Calculated properties

According to DFT (r2SCAN), rhombohedral Ba3Al2H6P6O18 in R-3 has a bulk modulus B0 of 68 GPa. At the DFT (r2SCAN) level, orthorhombic Ni3C in Pnma shows an unscreened free-carrier plasma energy ħω_p of 3.19 eV, a lowest of the three principal unscreened plasma energies of 2.66 eV, a lowest bulk plasmon energy of 16.73 eV, a −Re(ε)/Im(ε) at a wavelength of 633 nm of 0.41, a solar absorptance of an opaque sample of 38 % and a T_vis of a 10 nm film of 28 %. According to DFT-PBEsol, tetragonal Ag3Pd12V in P4/mmm has a DOS near EF (about ±0.4 eV) of 0.992 states/eV per atom. According to DFT (r2SCAN), tetragonal NiV2B2 in P4/mbm (remark: metallic, and in good metals electrons carry most of the heat) has a B/G ratio of 1.62, a longitudinal wave speed cL of 8.81 km/s, a shear wave velocity of 5.13 km/s, a vm of 5.69 km/s, a TD of 806 K and a theoretical minimum κL of 2.4 W/m-K. According to DFT (r2SCAN), cubic AgPoF6 in Fm-3m has a real part of the dielectric function at 633 nm of -0.25 and an absorptive part ε2 of the complex permittivity for 633 nm light of 0.19. According to DFT (r2SCAN), tetragonal Ni9Fe2V in P4/mmm has a minimum Fe–Ni interatomic distance of 2.47 Å, a NN Ni–Ni separation of 2.48 Å and a minimum V–Ni interatomic distance of 2.48 Å. According to r²SCAN with HSE06 band edges, F replacing O in orthorhombic BeKPO4 in Pna21 (crystallographic site 4a located at 0.01, 0.59, 0.01) has a (1+/1-) defect level above the top of the valence band of 4.36 eV and a (1+/1-) defect level below the bottom of the conduction band of 2.85 eV. According to PET-OMat-S (machine-learned potential), cubic InCuNiZr in F-43m has a speed of sound (longitudinal, polycrystalline) of 4.749 km/s, an aggregate shear-wave velocity VS of 2.404 km/s and a ΘD (elastic) of 317.9 K. At the r²SCAN shifted to the HSE06 gap level, Mg2(BO3)F in R-3c shows a direct absorption edge (α = 1 μm⁻¹) of 6.75 eV, a computed optical absorption onset relative to Eg of 0.54 eV, a direct absorption edge (α = 10 μm⁻¹) of 9.05 eV, an optical absorption coefficient for vertical transitions at a wavelength of 589 nm of 0.00 per μm and an ideal solar cell efficiency for a 0.5 μm thick absorber with direct absorption only of 0.0 %. According to r²SCAN+rVV10, triclinic C9H10N2O5 in P-1 has an average QTAIM atomic volume of C of 8.1 Å3, an average QTAIM atomic volume of H of 4.3 Å3, an average QTAIM atomic volume of O of 16.6 Å3 and an average QTAIM atomic volume of N of 15.1 Å3. At the r²SCAN+D3 level, glassy Ge–As–Sb–Se (27 at.% Ge, 9 at.% As, 11 at.% Sb and 53 at.% Se) (remark: a learned potential made the glass) shows an energy of formation per atom of -0.136 eV/atom. According to AM05, Ba2BiInS5 in Cmc21 has an average volume per atom of 27 A^3/atom. In experiments on it, the volume is 27.36 Å³/atom (293 K, diffraction). According to r²SCAN+rVV10, amorphous Zn41Ga32In27 oxide (remark: a learned potential made the glass) has a specific heat capacity in the harmonic approximation at 100 K of 0.205 J/g·K, a specific heat capacity in the harmonic approximation at 150 K of 0.293 J/g·K, a specific heat capacity in the harmonic approximation at 200 K of 0.359 J/g·K, a specific heat capacity in the harmonic approximation at 250 K of 0.408 J/g·K, a specific heat capacity in the harmonic approximation at room temperature of 0.444 J/g·K and a specific heat capacity in the harmonic approximation at 400 K of 0.488 J/g·K. At the DFT (r2SCAN) level, tetragonal RuSc2Ge in P4/mmm shows an unscreened free-carrier plasma energy ħω_p of 4.77 eV, a lowest of the three principal unscreened plasma energies of 3.76 eV, a lowest bulk plasmon energy of 15.61 eV, a −Re(ε)/Im(ε) at a wavelength of 633 nm of 0.00, a solar absorptance of an opaque sample of 44 % and a T_vis of a 10 nm film of 26 %. According to r²SCAN+rVV10, glassy BCNH (atomic ratio B:C:N:H = 49:24:10:17, 2.634 g/cc) (remark: a learned potential made the glass; the glass is under strong stress) has a specific heat capacity in the harmonic approximation at 500 K of 1.58 J/g·K and a specific heat capacity in the harmonic approximation at 600 K of 1.77 J/g·K. At the DFT-PBEsol level, orthorhombic Mg4Te3Se in Amm2 (remark: without LO-TO splitting) shows a highest optical phonon frequency at Γ of 286 cm⁻¹. According to OFR2, tetragonal PdLaSi in I41md (+0.75% [110] uniaxial strain) has a DOS near EF (about ±0.2 eV) of 0.608 states/eV per atom, a total energy per atom referenced to zero strain of 0.277 meV atom⁻¹ and a σ_uniaxial (tensile > 0) of 0.633 GPa. According to HSE06 with spin–orbit coupling, orthorhombic Sc2GeS4 in Pnma has an intrinsic Saa(900 K) of -742 uV/K. According to DFT (r2SCAN), rhombohedral GaF3 in R-3c has an energy above hull (E_hull) of 0.0 meV atom⁻¹, a cohesive energy of the solid of 4.27 eV/atom and a density ρ of 4.57 g cm⁻³. In experiments on it, the cohesive energy is 4.35 eV per atom (heats of formation) and the density is 4.47 g/cm³ (trigonal, heated in F2 at 630 C). At the r²SCAN with HSE06 band edges level, the Li interstitial in orthorhombic YF3 in Pnma (defect formation energy minimized over growth conditions) (remark: further charges may be stable) shows a formation energy for EF in the middle of the band gap of -1.60 eV. At the r²SCAN+rVV10 level, trigonal Al2Fe7 in P-3m1 (under an applied pressure of 6 GPa) shows a magnetic moment per atom of 1.9 Bohr magnetons per atom. At the r²SCAN+U level, orthorhombic Ti2BaO4 in Amm2 shows a max. atomic moment of 0.67 μ_B, a magnetisation μ0M of 0.00 T and an E(lowest non-FM order) − E(FM) of -48 meV per magnetic atom. At the DFT (r2SCAN) level, orthorhombic InIr2Y2 in Immm shows an Y-site Vzz of -6.52 ×10²¹ V/m², an electric field gradient asymmetry η at the yttrium nucleus of 0.44, an In-site Vzz of 22.7 ×10²¹ V/m², an electric field gradient asymmetry η at the indium nucleus of 0.63, an In quadrupolar coupling constant CQ (absolute value) of 423 MHz and a highest ν_NQR(In) of 68.2 MHz. According to hybrid DFT (HSE06), triclinic As4Te3S3 in P1 has a computed band gap of 1.1 eV. According to DFT (r2SCAN), RbMgBi in P4/nmm (-0.75% biaxial strain in the (110) plane) has an average volume per atom of 36 A^3/atom. At the r²SCAN with the gap of HSE06, with independent particles level, Zr3O3N2 in Cmcm shows a largest principal static electronic refractive index n(0) of 2.33 and a single-oscillator energy E0 of 7.2 eV. According to r²SCAN+rVV10, monoclinic Cu2NaCs2Cl6 in C2/m has a computed band gap of 0.0 eV. According to DFT (r2SCAN), cubic GaCu32Li16Ge3Si12 in Im-3m has a magnetic moment per atom of 0.0 Bohr magnetons per atom. At the DFT (r2SCAN) level, tetragonal Pd2RhNb in I4/mmm shows an absorption cross section per particle volume (C_abs/V) for a small sphere immersed in water, 400 to 700 nm of 6.3 μm²/μm³ and an absorption cross section per particle volume (C_abs/V) for a small sphere immersed in water, 700 to 1350 nm of 2.9 μm²/μm³. According to DFT (r2SCAN), orthorhombic InMgBa3 in Cmcm has a bulk modulus B0 of 15 GPa. At the DFT (r2SCAN) level, NbPN3 in Amm2 shows a reflectance dip wavelength of 430 nm and a reflectance at the dip of 19 %. According to r²SCAN+U+rVV10, monoclinic Bi2FeO7Se2Cl3 in P21/m has an O rms displacement from equilibrium along a, ⟨u_a²⟩^(1/2), at 298 K of 0.108 Å, an rms displacement of O along the b axis at 298 K of 0.100 Å and an rms displacement of O along c at 298 K of 0.109 Å.